Simulation summary

RbCaF3 (Pm-3m)
functional: HSE06 hybrid DFT
high-frequency dielectric constant: 2.02
refractive index (RI): 1.42
birefringence magnitude: 0.000
normal-incidence reflectivity from ε∞: 0.030
electronic polarizability αe: 5.34 Å³ per formula unit

MnRh2Se4 (Fd-3m, No. 227)
functional: r2SCAN and HSE06
high-frequency dielectric constant: 11.7
vibrational part of the static dielectric constant: 0.83
refractive index (RI): 3.42
birefringence magnitude: 0.000
normal-incidence reflectivity from ε∞: 0.299
electronic polarizability αe: 27.1 Å³ per formula unit

Ba3WO5Cl2 (Cmcm, No. 63)
functional: HSE06 hybrid DFT
high-frequency dielectric constant: 3.22
refractive index (RI): 1.79
birefringence magnitude: 0.069
normal-incidence reflectivity from ε∞: 0.081
electronic polarizability αe: 23.5 Å³ per formula unit

KNaMnSi4O10 (P-1, No. 2)
functional: r2SCAN+U and HSE06
high-frequency dielectric constant: 2.37
vibrational part of the static dielectric constant: 3.67
refractive index (RI): 1.54
birefringence magnitude: 0.020
normal-incidence reflectivity from ε∞: 0.045
electronic polarizability αe: 17.8 Å³ per formula unit
measured: refractive index 1.551 (manaksite, middle principal value, white light)

NaLiB2N2H10 (P-1)
functional: HSE06 hybrid DFT
high-frequency dielectric constant: 2.33
refractive index (RI): 1.53
birefringence magnitude: 0.026
normal-incidence reflectivity from ε∞: 0.043
electronic polarizability αe: 10.2 Å³ per formula unit

Na3B7O12 (P-1, No. 2)
functional: HSE06 hybrid DFT
high-frequency dielectric constant: 2.28
refractive index (RI): 1.51
birefringence magnitude: 0.038
normal-incidence reflectivity from ε∞: 0.041
electronic polarizability αe: 16.6 Å³ per formula unit

malayaite (CaSnSiO5)
functional: r2SCAN meta-GGA
high-frequency dielectric constant: 3.21
vibrational part of the static dielectric constant: 15.1
refractive index (RI): 1.79
birefringence magnitude: 0.048
normal-incidence reflectivity from ε∞: 0.080
electronic polarizability αe: 9.92 Å³ per formula unit
measured: refractive index 1.784 (malayaite, at 589 nm, single value given for biaxial mineral)

Pb5Zr3Ti2O15 (Cmm2)
functional: HSE06 hybrid DFT
high-frequency dielectric constant: 5.38
refractive index (RI): 2.32
birefringence magnitude: 0.051
normal-incidence reflectivity from ε∞: 0.158
electronic polarizability αe: 49.4 Å³ per formula unit
measured: PbZr0.6Ti0.4O3 (alloy, R3m): refractive index 2.45 (film, at 800 nm, ellipsometry)

Au3AsS3 (R3c, No. 161)
functional: r2SCAN meta-GGA
high-frequency dielectric constant: 8.58
vibrational part of the static dielectric constant: 0.75
refractive index (RI): 2.93
birefringence magnitude: 0.062
normal-incidence reflectivity from ε∞: 0.241
electronic polarizability αe: 26.6 Å³ per formula unit

MnZrO4 (P2/c, No. 13)
functional: HSE06 hybrid DFT
high-frequency dielectric constant: 6.07
refractive index (RI): 2.46
birefringence magnitude: 0.228
normal-incidence reflectivity from ε∞: 0.178
electronic polarizability αe: 9.28 Å³ per formula unit

As2SeS2 (P2_1/c, No. 14)
functional: HSE06 hybrid DFT
high-frequency dielectric constant: 7.75
refractive index (RI): 2.78
birefringence magnitude: 0.561
normal-incidence reflectivity from ε∞: 0.222
electronic polarizability αe: 19.9 Å³ per formula unit
measured: As2SeS2 (amorphous): refractive index 2.55 (at 1550 nm)

Dy2O2S (P-3m1, No. 164)
functional: r2SCANh
high-frequency dielectric constant: 4.60
lowest optical phonon frequency ω_opt(Γ): 109 1/cm
highest Γ-point phonon frequency including LO–TO splitting: 569 1/cm